In2WO6 (P212121) was studied in HSE06, where its calculated smallest direct gap equals 4.26 eV, its calculated electronic band gap E_g with SOC included equals 4.23 eV, its crystal density equals 7.67 g cm⁻³ and its energy relative to competing phases equals 41 meV/atom.
Within HSE06, CsLiGd2O4 (Cmcm) is found to have a calculated smallest direct gap of 4.91 eV.
orthorhombic perovskite LaGaO3 (on the r2SCAN structure) was studied in evGW0, where its calculated smallest direct gap equals 6.22 eV. Measurements on it find a band gap of 4.4 eV.
Within r2SCANh, ordered Zr0.25Ti0.75O2 (P2) is found to have a calculated smallest direct gap of 4.09 eV, a calculated electronic band gap E_g with SOC included of 4.08 eV, a crystal density of 4.70 g cm⁻³ and an energy relative to competing phases of 29 meV/atom.
Within HSE06, Li2AgRhCl6 (R3) is found to have a calculated smallest direct gap of 3.00 eV and a calculated electronic band gap E_g with SOC included of 2.92 eV.
CsCrUO6 (P21/c) was studied in HSE06, where its calculated smallest direct gap equals 3.50 eV and its calculated electronic band gap E_g with SOC included equals 3.32 eV.
Within HSE06, RbNpCl4 (C2/c) is found to have a calculated smallest direct gap of 1.53 eV.
RbLaSiSe4 (P21) was studied in HSE06, where its calculated smallest direct gap equals 3.17 eV and its calculated electronic band gap E_g with SOC included equals 2.99 eV.